DFT results

titanium niobium vanadium boride (TiNb10VB24) (P-3m1) by DFT-r2SCAN → shear modulus of elasticity 215 GPa, Young's modulus of elasticity 514 GPa
Al3 As1 P2 (I-4m2), biaxial ε∥ = +1%, (001) plane by SCAN → strain-induced change in total energy 1.691 meV per atom, mean in-plane stress σ∥ (positive = tensile) 1.300 GPa
delafossite CuGaO2 (R-3m) by AFQMC on cohesion (with the RPA's size correction) → AFQMC cohesive energy 4.603 eV per atom, fraction of the cohesive energy due to electron correlation 45 %
YRh3B2 (P6/mmm) by DFT-r2SCAN → unscreened plasma frequency 4.75 eV, √⟨v_F²⟩ 5.58 ×10⁵ m/s, ρ·λ 13.0 ×10⁻¹⁶ Ω m², minimum plasma frequency 2.92 eV, maximum plasma frequency 7.11 eV, best-axis ρλ 6.21 ×10⁻¹⁶ Ω m²
β-tungsten diphosphide by DFT-r2SCAN → average volume per atom 14.8 A^3/atom [measured: volume = 14.64 Å³/atom (diffraction)]
As1 C1 Cr2 (R-3m) by DFT-r2SCAN → unscreened Drude plasma frequency ħω_p 2.88 eV, lowest principal unscreened plasma frequency 1.86 eV, energy of the lowest plasmon mode 21.55 eV, percentage of solar radiation absorbed by an opaque slab 45 %, daylight transmission at 10 nm thickness 18 %, width of the hyperbolic region 0.00 eV
intermetallic Nb4AuIn (Cmmm) by DFT-r2SCAN → Re(ε) at 633 nm -2.8, imaginary permittivity ε″ at 633 nm 23
F2 O1 Sb2 Sr2 Ti2 (I4/mmm) by DFT-r2SCAN (remark: With all its spins parallel, the crystal lies 31 meV per spin above this order in r2SCAN, which is far more than in the model. So its spins don't follow the model, and none of these values can be relied on) → Curie–Weiss temperature 132 K
CuMoTeO6 (P-421m) by r²SCAN+rVV10 (remark: has imaginary modes; without LO-TO splitting) → highest Γ-point phonon frequency 968 1/cm
Sm2Co(SO4)2(TeO3)2 (P-1) by r²SCAN+U → occupation n_5p per Te atom 1.9, centroid of the occupied Te 5p PDOS (E_VBM = 0) -4.41 eV, occupation n_3p per S atom 1.2, centroid of the occupied S 3p PDOS (E_VBM = 0) -7.13 eV, occupation n_2p per O atom 4.9, centroid of the occupied O 2p PDOS (E_VBM = 0) -3.38 eV
amorphous Si0.8Zr0.2O1.45N0.36 on 4H-SiC by dielectric-dependent PBE0 (remark: a learned potential made the glass) → calculated dielectric film band gap (Eg) 6.778 eV
Pt2AuZn6 (C2/m) by DFT-r2SCAN → density of states at the Fermi level 0.24 per eV per atom
intermetallic CaYIr (F-43m) by DFT-r2SCAN → Re(ε) at 633 nm -7.8, imaginary permittivity ε″ at 633 nm 11
Y2Cu3Ag (P4mm) by DFT-r2SCAN → Im ε_inter at ħω = 3 eV 11, Im ε_inter at ħω = 5 eV 7.6
niobium boride (NbB3) (C2/c) by DFT-PBEsol → total e–ph coupling constant 0.40, partial λ of the lowest three phonon branches relative to λ_tot 17 %, Tc 0.73 K, anisotropic superconducting transition temperature 0.79 K, superconducting transition temperature from the McMillan formula 0.87 K, critical temperature Tc estimated with the Allen–Dynes equation 0.88 K
InGaAs (In content 37.5%)/AlAsP (P content 37.5%) heterojunction (substrate: In0.125Ga0.875As(001)) by HSE06 with spin–orbit coupling → ΔEc (AlAs0.625P0.375 relative to In0.375Ga0.625As) 0.304 eV, ΔEv (In0.375Ga0.625As relative to AlAs0.625P0.375) 0.747 eV, calculated energy gap of In0.375Ga0.625As 0.792 eV, calculated energy gap of AlAs0.625P0.375 1.84 eV
amorphous La0.5Nb0.24Zr0.21Hf0.05O1.87 by r²SCAN+rVV10 (remark: a learned potential made the glass; this method failed its lab check; its conductivities tend to be low) → thermal conductivity at 600 K from Allen-Feldman theory 0.880 W/(m K)
francium aluminum hydride (FrAlH2) (Cmcm) by r²SCAN shifted to the HSE06 gap → refractive index along the a axis at 589 nm 2.10, index of refraction along b at a wavelength of 589 nm 2.13, index of refraction for c-polarized light (589 nm) 2.68
intermetallic NbVPt3Zn (I4/mmm) by r²SCAN-L → calculated electronic band gap 0.00 eV
C10H6O4N4 (Fmmm) by r²SCAN+rVV10 → K/G 1.94, longitudinal sound velocity vL 5.54 km/s, S-wave velocity VS 3.06 km/s, mean sound speed 3.41 km/s, T_Debye 483 K, κph,min 1.5 W/(m K)
Mn1 Pb4 Se2 Te3 (I4mm), biaxial ε∥ = -1.2%, (001) plane by DFT-r2SCAN (remark: not the ground state) → calculated electronic band gap 0.59 eV
silicon carbide (P6_3mc), absolute temperature 600 K by DFT-r2SCAN → lattice thermal conductivity 140 W/(m K), lattice thermal conductivity κl in the absence of isotopic disorder 150 W/(m K), lattice thermal conductivity at a grain size of 100 nm 61 W/(m K), lattice thermal diffusivity αL 42 mm²/s, CV 3.33 MJ/(m³ K), anharmonic phonon line width in % of frequency (heat-capacity-weighted average) 0.37
In3 Se2 Te2 (C2/m), (2 0 1)-oriented surface by r²SCAN+rVV10 → surface formation energy 0.36 J m⁻²
HfS2 (Fd-3m), holes by HSE06 with spin–orbit coupling → thermoelectric power at 900 K and a carrier density of 1e+18 cm⁻³ 708 μV K⁻¹, thermoelectric power at 900 K and a carrier density of 1e+19 cm⁻³ 512 μV K⁻¹, thermoelectric power at 900 K and a carrier density of 1e+20 cm⁻³ 318 μV K⁻¹, thermoelectric power at 900 K and a carrier density of 1e+21 cm⁻³ 151 μV K⁻¹
Y4Al2O9 (P21/c) by DD-r²SCANH with spin-orbit coupling → DD-r2SCANH minimum direct gap minus fundamental gap 0.06 eV
intermetallic CaAu2 (Imma) by PBEsol with spin–orbit coupling → unscreened plasma frequency 5.1 eV, root-mean-square Fermi velocity 0.81 ×10⁶ m/s, N_↑(EF) + N_↓(EF) 0.33 per eV per atom, total e–ph coupling constant 0.27, transport electron-phonon coupling constant 0.26, energy below which phonons contribute 50% of the transport coupling constant λtr 6.3 meV
Cu9 Na6 O32 P8 (P-1) by r²SCAN+U → magnetic moment per atom 0.02 μB per atom
Pd4Cu2Ag (R-3m) by DFT-r2SCAN → avg. Bader charge (Pd) -0.15 e, avg. Bader charge (Cu) 0.25 e, avg. Bader charge (Ag) 0.11 e
Ca2Co6P5 (I4/mmm), (001) surface, ending in half a plane of Ca over P, 2 Co and P by DFT-r2SCAN → work function Φ 1.99 eV
Cd5 S1 Te4 (R3m) by G0W0 with spin-orbit coupling → calculated electronic band gap 1.15 eV
SrAg4Ga2 (P42/mnm) by DFT-r2SCAN → Im ε_inter at ħω = 3 eV 7.7, Im ε_inter at ħω = 5 eV 4.3
intermetallic Mn4Pd4Pt5 (I4/m) by DFT-PBEsol → ΔEf -0.23 eV per atom